First-principles data

## Fe5Pt4Ni4 in I4/m, at 8 GPa
MACE-MPA-0 (machine-learned potential) results
mean atomic volume: 12.5 Å^3/atom

## Ca2In in No. 62
r2SCAN meta-GGA results
bare Drude plasma energy: 1.99 eV
unscreened plasma energy (minimum over polarisation directions): 1.66 eV
lowest volume plasmon energy Ep: 10.73 eV
Q_LSP (−ε′/ε″) at 633 nm: 0.37
solar energy absorption of an opaque layer: 42 %
visible light transmittance of a 10 nm film: 32 %

## Fm-3m DyH2(111) on P63/mmc Ti3AlC2(0001)
r2SCAN+rVV10 results
ideal work of separation: 2.27 J/m2
shortest nearest-neighbor distance across the interface: 1.98 angstrom
CPD: -1.72 eV

## Sc2FeSi2(001) in No. 12, top layer Sc, then Si
r2SCAN meta-GGA results
outward relaxation of surface Sc atoms relative to the slab center: -0.05 angstrom

## La2PtIn in No. 63
r2SCAN meta-GGA results
bare Drude plasma energy: 3.21 eV
unscreened plasma energy (minimum over polarisation directions): 2.54 eV
lowest volume plasmon energy Ep: 11.58 eV
Q_LSP (−ε′/ε″) at 633 nm: 0.29
solar energy absorption of an opaque layer: 43 %
visible light transmittance of a 10 nm film: 34 %

## MgZrPd in No. 189
MS0 results
E_form: -0.54 eV per atom

## Cs4AuH2Cl in No. 10
r2SCAN+rVV10 results
3p orbital population per Cl atom (occupied states): 5.8
occupied Cl 3p band center relative to the valence band maximum: -2.58 eV

## CsHgScCl6 in No. 149
r2SCAN+rVV10 shifted to the HSE06 gap results
static refractive index n(0): 1.73
high-frequency dielectric constant: 3.01
refractive index n (λ = 589 nm): 1.77
birefringence Δn at long wavelengths: 0.030
Δn(589 nm): 0.039
νd: 25

## Lu2CS in No. 194, fixed Sc2CS cell
HSE06 hybrid DFT results
D(E) averaged from about 0.2 eV below to about 0.2 eV above EF: 0.021 states/eV per atom

## SrCa2Cu9(100) in No. 12, t_film = 12.6 Å
HISS results
remark: doubtful: the k-mesh, or the interpolation on it, may be too coarse
D(E) averaged from about 0.2 eV below to about 0.2 eV above EF: 0.267 states/eV per atom

## andalusite (Al2SiO5)
r2SCAN meta-GGA results
Eg (r2SCAN, no SOC): 5.67 eV
expt.: band gap 9.2 eV (andalusite, 300 K, normal-incidence specular reflectance)

## La2NTe in No. 129
r2SCAN+rVV10 results
electric field gradient (EFG) Vzz at nitrogen nuclei: -1.17 ×10²¹ V/m²
η of the EFG at N: 0.00
abs(CQ) for N: 0.578 MHz
highest NQR transition frequency for N: 0.433 MHz
electric field gradient (EFG) Vzz at tellurium nuclei: -1.11 ×10²¹ V/m²
η of the EFG at Te: 0.00

## MgS in No. 216
DD-r2SCANH results
computed bandgap energy: 5.69 eV

## Ho2Pt8B in Pm
r2SCAN meta-GGA results
E_form: -0.85 eV per atom

## chalcopyrite ZnSiAs2 in No. 122
HSE06 hybrid DFT results
computed minimum direct energy gap: 1.75 eV
bandgap calculated with spin–orbit coupling (SOC): 1.68 eV
expt.: smallest direct gap 2.13 eV (chalcopyrite, 300 K, A transition, pseudodirect material), band gap 1.7 eV

## MnTi(PO4)2 in No. 11
r2SCAN+U results
mean Bader atomic volume of manganese: 10.3 Å^3
mean Bader atomic volume of titanium: 7.2 Å^3
mean Bader atomic volume of phosphorus: 2.8 Å^3
mean Bader atomic volume of oxygen: 15.3 Å^3

## NaH in No. 225, electrons as charge carriers
r2SCAN+SOC results
thermoelectric power (TEP) at 600 K with doping of 1e+18 per cubic centimetre: -639 μV K⁻¹
thermoelectric power (TEP) at 600 K with doping of 1e+19 per cubic centimetre: -441 μV K⁻¹
thermoelectric power (TEP) at 600 K with doping of 1e+20 per cubic centimetre: -247 μV K⁻¹
thermoelectric power (TEP) at 600 K with doping of 1e+21 per cubic centimetre: -88 μV K⁻¹

## HfZr3Sn2N2 in P3m1
r2SCAN meta-GGA results
G-modulus: 79.8 GPa
modulus of elasticity: 203 GPa
lateral contraction ratio ν: 0.28
mass per unit volume: 8.70 g cm⁻³
bulk modulus B: 150 GPa
universal anisotropy index (5G_V/GR + KV/KR − 6): 0.13

## Zr3NiIrCuAl3 in No. 174, Mössbauer hyperfine parameters of 193Ir
r2SCAN meta-GGA results
Ir IS vs. Ir metal: 2.10 mm/s

## CrSbS3 in Pnma
r2SCAN+rVV10 results
G-modulus: 32.5 GPa
modulus of elasticity: 79.9 GPa
lateral contraction ratio ν: 0.23
mass per unit volume: 4.41 g cm⁻³
bulk modulus B: 46.9 GPa
universal anisotropy index (5G_V/GR + KV/KR − 6): 0.70

## luzonite Cu3AsS4
BEEF-vdW results
D(E) averaged from about 0.2 eV below to about 0.2 eV above EF: 0.110 states/eV per atom

## CsSrI3(101) in No. 62
r2SCAN meta-GGA results
surface ionization energy: 6.04 eV

## CuMg2InS4 in No. 121, neutral vacancy on the copper sublattice (VCu), Cu-rich limit
r2SCAN meta-GGA results
unrelaxed formation energy E_f: 1.27 eV
ΔM_net: 1 μ_B

## ZrCuSiAs-type LaZnAsO(101) in No. 129, top layer La, then ZnO
r2SCAN meta-GGA results
surface energy: 0.85 J/m2